DFT results

Task: estimate the PBE+D3 result for SmPO4 (P21/c, #14).
Answer: heat of formation -3.05 eV per atom
In the lab, it shows a formation enthalpy of -1966 kJ/mol (monazite, powder, 298.15 K, high temperature drop solution calorimetry).

Q: What does DFT-r2SCAN give for Mn2Pd6Pt (C2/m)?
A: The heat of formation is -0.34 eV per atom.

Task: estimate the DFT-HSE06 result for Sr2Pt3LiSb4 (strontium platinum lithium antimonide) (P-4m2, #115) (remark: doubtful: it includes the strain energy of another functional's geometry).
Answer: heat of formation -0.91 eV per atom

Task: estimate the DFT-r2SCAN result for HfNb5C6 (C2/m).
Answer: heat of formation -0.72 eV per atom